Simulation summary

compound	symmetry	system	measured	theory	result
Ta3RuRh2	P4/mmm, no. 123	Mössbauer hyperfine parameters of 99Ru	-	DFT-r2SCAN	isomer shift against Ru metal (Ru) 0.09 mm/s; quadrupole coupling (Ru) 0.46 mm/s; field gradient Vzz (Ru) 5.91 ×10²¹ V/m²; field gradient's asymmetry (Ru) 0.00
BaAu2SbSe4	I222, no. 23	-	-	r2SCAN+rVV10	site moments (Sb) 0.07 μB; site moments (Se) 0.11 μB
YSc2In2N5	R-3m, no. 166	biaxial ε∥ = -2.25%, (0001) plane	-	PET-OMAD-S+D3(BJ) (machine-learned potential)	volume 11.7 Å³ per atom
carbon	I4/mmm, no. 139	-	C (Fd-3m): volume = 5.67 Å³/atom (diffraction)	r2SCAN+D3(BJ)-ATM	volume 7.3 Å³ per atom